L12 MgAg<sub>3</sub>; r2SCAN; ρ 8.27 g cm⁻³; formation energy with respect to competing phases 5 meV atom⁻¹; atomization energy per atom 2.70 eV per atom; density of states at the Fermi energy 0.28 per eV per atom
RbInBr<sub>2</sub> (space group #129); r2SCAN+rVV10; magnetization M 0.0 μ_B/atom
CaPtN (space group P42/mmc); r2SCAN; ΔE<sub>f</sub> -0.8 eV per atom
CsBaRh<sub>4</sub>Ge<sub>4</sub> (space group #65); r2SCAN; magnetization M 0.0 μ_B/atom
CsBaGaTe<sub>3</sub> (space group #63); r2SCAN+rVV10; ρ 4.73 g cm⁻³; formation energy with respect to competing phases 84 meV atom⁻¹; atomization energy per atom 3.48 eV per atom
B2 LuAu (space group Pm-3m); RPBE; cell volume per atom 23 Å³/atom [experiment: volume = 21.35 Å³/atom (diffraction)]
Rb4MgZnO4 (space group I222); HSE06; calculated lowest direct bandgap 3.86 eV; ρ 4.31 g cm⁻³
WMoO<sub>6</sub> (space group #31); r2SCAN; cell volume per atom 13 Å³/atom
BiSI (space group #59); r2SCAN, on the structure from r2SCAN+D4, of the electrons alone; refractive index n (r2SCAN) 2.927; birefringence Δn (r2SCAN) 0.936
CaNi<sub>2</sub>Si<sub>2</sub> (space group #139); PBEsol; electronic DOS in a window of about ±0.2 eV centered on the Fermi energy 0.578 states/eV per atom; modulus of rigidity (Hill average) 58.21 GPa; Young's modulus E in the Hill approximation 149.4 GPa; c<sub>11</sub> 200.3 GPa; c<sub>12</sub> 52.24 GPa; c<sub>13</sub> 86.77 GPa
Zn2GaO2(BO3) (space group Pbam); r2SCAN; ρ 5.64 g cm⁻³; formation energy with respect to competing phases 35 meV atom⁻¹; atomization energy per atom 4.94 eV per atom
Li<sub>6</sub>NiZn<sub>2</sub>Si<sub>3</sub> (space group #44); r2SCAN; cell volume per atom 13 Å³/atom
vacancy-ordered double perovskite Cs<sub>2</sub>SnCl<sub>6</sub> (space group #225); LDA (remark: doubtful); harmonic average of the effective mass of holes over crystal directions 1.756 m_0
ZrNbMo<sub>2</sub> (space group #225); MACE-MPA-0 (machine-learned potential) (remark: without LO-TO splitting); top zone-centre optical mode 192 1/cm
CdO (space group Fm-3m), at 8 GPa; PBEsol; modulus of rigidity (Hill average) 54.82 GPa; Young's modulus E in the Hill approximation 149.6 GPa; c<sub>11</sub> 285.6 GPa; c<sub>12</sub> 132.8 GPa; c<sub>44</sub> 43.79 GPa; Hill-averaged Poisson ratio 0.364
TlLuTe2 (space group R3m); r2SCAN+rVV10; ρ 7.88 g cm⁻³; formation energy with respect to competing phases 15 meV atom⁻¹; atomization energy per atom 4.10 eV per atom [experiment: TlLuTe2 (α-NaFeO2 type, R-3m): density = 7.73 g/cm³ (X-ray density)]
CdRuBr<sub>6</sub> (space group #5); r2SCAN+rVV10; magnetization M 0.0 μ_B/atom
fcc Cu, +2.25% biaxial strain parallel to (001); PBE; cell volume per atom 12 Å³/atom [experiment: unstrained Cu (Fm-3m): volume = 11.81 Å³/atom (diffraction)]
NaSbN<sub>2</sub> (space group #122); r2SCAN; magnetization M 0.0 μ_B/atom
Mg<sub>3</sub>AlN<sub>3</sub> (space group #160); r2SCAN; calculated electronic band gap 2.6 eV
Cs<sub>2</sub>FeVF<sub>6</sub> (space group #5); r2SCAN+U; ρ 4.37 g cm⁻³; formation energy with respect to competing phases 79 meV atom⁻¹
CsRuWO<sub>6</sub> (space group #74); r2SCAN; magnetization M 0.0 μ_B/atom
C40 NbSi2 (space group P6422); PBEsol; cell volume per atom 14 Å³/atom [experiment: volume = 14.60 Å³/atom (diffraction)]
rock-salt TiC; PBEsol; electronic DOS in a window of about ±0.2 eV centered on the Fermi energy 0.150 states/eV per atom; Fermi velocity averaged over the Fermi surface 5.629 10⁵ m/s; isotropically averaged Drude plasma energy 3.571 eV; direction-averaged ρλ 23.83 10⁻¹⁶ Ω m²
Li<sub>3</sub>Mo<sub>2</sub>N<sub>4</sub> (space group #166); r2SCAN; ρ 5.46 g cm⁻³; atomization energy per atom 4.66 eV per atom; density of states at the Fermi energy 0.20 per eV per atom
ScTc (space group Pmma); r2SCAN; ρ 6.92 g cm⁻³; formation energy with respect to competing phases 234 meV atom⁻¹; atomization energy per atom 5.17 eV per atom; density of states at the Fermi energy 1.21 per eV per atom
Mg<sub>3</sub>As<sub>2</sub>Cl<sub>12</sub> (space group #8); r2SCAN+rVV10; ρ 2.34 g cm⁻³; formation energy with respect to competing phases 32 meV atom⁻¹; atomization energy per atom 3.18 eV per atom
Li<sub>5</sub>Sb<sub>4</sub> (space group #71); r2SCAN+rVV10; fraction of incident solar radiation absorbed by a flat surface 35 %; localized surface plasmon resonance quality factor −ε<sub>1</sub>/ε<sub>2</sub> at 555 nm 0.84; power reflection coefficient at 555 nm 58 %; polarization contrast in reflectance at 555 nm 85 points
zinc-blende AlAs (space group #216); GW (G0W0@LDA); calculated electronic band gap 1.9 eV [experiment: band gap = 2.16 eV (cubic, indirect)]
RuFe<sub>3</sub>Si<sub>4</sub> (space group #146), -1% biaxial strain parallel to (0001); PET-OMat-S (machine-learned potential); lowest zone-center optical phonon frequency (negative if imaginary) 185.5 1/cm
In<sub>2</sub>SeS, freestanding sheet, bilayer, 180° twist, Se above a hollow site; PBE+D3(BJ); bilayer binding energy 0.292 J/m^2
K<sub>4</sub>PdS<sub>3</sub> (space group #71); optB86b-vdW; cell volume per atom 26 Å³/atom